DFT results

1. Dy$_{5}$AuTl$_{4}$ intermetallic (P4/mmm, no. 123): r²SCAN (remark: 4f moments left out; the magnetic order is undecided) net moment 0.04 μB/atom
2. CaCuO$_{2}$ (calcium copper oxide) (Cmcm, no. 63): r²SCAN gap slope with pressure 0.8 meV/GPa, computed gap slope with log volume -0.08 eV, computed least direct gap slope with log volume -0.18 eV, log moment slope with log volume 0.03, hydrostatic bulk modulus 101 GPa; vs experiment: CaCuO2 (P4/mmm): bulk modulus 96 GPa
3. PtRhTe$_{2}$ (platinum rhodium telluride) (Amm2, no. 38): r²SCAN states at the Fermi level per eV per atom of its element (Pt 5d) 0.31, states at the Fermi level per eV per atom of its element (Rh 4d) 0.62, states at the Fermi level per eV per atom of its element (Te 5s) 0.030, states at the Fermi level per eV per atom of its element (Te 5p) 0.41
4. Fe$_{13}$Ni$_{3}$ intermetallic (Amm2, no. 38): r2SCAN+DMFT at 600 K with a fixed double counting, paramagnetic paramagnet's gap by DMFT 0.0 eV, largest instantaneous local moment along one axis by DMFT 2.45 μB, paramagnet's largest lasting local moment along one axis by DMFT 1.99 μB
5. Ga4Se3S (P63mc): r2SCAN and r2SCAN+rVV10 static permittivity 8.7
6. Ca5Au2Ge2 (Cmce): r²SCAN electrons per atom (filled shells, Au 5d) 9.9, band centre from the Fermi level (filled shells, Au 5d) -4.74 eV, electrons per atom (filled shells, Ge 4s) 1.7, band centre from the Fermi level (filled shells, Ge 4s) -8.02 eV, electrons per atom (filled shells, Ge 4p) 4.0, band centre from the Fermi level (filled shells, Ge 4p) -1.73 eV
7. InAl$_{4}$As$_{4}$Sb (R3m, no. 160): r²SCAN hole mass (harmonic mean over directions) 0.265 m_e
8. Sc$_{3}$RuC$_{4}$–ZnO(10$\bar{1}$0) interface: r2SCAN with HSE06 band edges (remark: this method failed its lab check) electron barrier -0.22 eV, hole barrier 2.72 eV
9. La$_{11}$Au$_{4}$In$_{9}$ intermetallic (Cmmm, no. 65): r²SCAN electrons per atom (filled shells, La 5d) 2.2, band centre from the Fermi level (filled shells, La 5d) -2.08 eV, electrons per atom (filled shells, La 4f) 0.2, band centre from the Fermi level (filled shells, La 4f) -1.45 eV, electrons per atom (filled shells, Au 5d) 9.5, band centre from the Fermi level (filled shells, Au 5d) -5.23 eV
10. Li$_{2}$GeMoN$_{4}$ (I$\bar{4}$, no. 82): MACE-MPA-0 (machine-learned potential) lowest optical phonon at the zone centre (negative if imaginary) 194.4 cm⁻¹
11. Sn2SiF8 (C2/m), electrons: r2SCAN with spin–orbit coupling highest power factor over relaxation time (300 K) 19 ×10¹⁰ W/(m K² s), highest power factor over relaxation time (600 K) 32 ×10¹⁰ W/(m K² s), highest power factor over relaxation time (900 K) 40 ×10¹⁰ W/(m K² s)
12. CuIn (P-1), on the lattice of AuIn: PBEsol+D3(BJ) density of states within about 0.2 eV of the Fermi level 0.306 states/eV per atom, mean Fermi velocity 9.866 10⁵ m/s